Computed values

Within r2SCAN+U+rVV10, Na3VCl6 (#5) is found to have an average Na Bader charge of 0.88 e, an average V Bader charge of 1.80 e and an average Cl Bader charge of -0.74 e.
Within PET-OMAD-S (machine-learned potential), InAlPAs (Pmm2) is found to have a bulk modulus B of 67 GPa.
CdTe (#181) was studied in HSE06, where its theoretical direct band gap equals 1.08 eV, its theoretical Eg^SOC equals 0.81 eV and its theoretical minimum direct band gap with spin-orbit coupling equals 0.89 eV. In the lab, CdTe (F-43m) shows a band gap of 1.51 eV (single crystal, 300 K, optical absorption) and a band gap of 1.44 eV (298 K).
TbScGe (#139) was studied in r²SCAN, where its Tb RMS displacement per axis at 298 K equals 0.082 Å, its Sc RMS displacement per axis at 298 K equals 0.091 Å and its Ge RMS displacement per axis at 298 K equals 0.081 Å.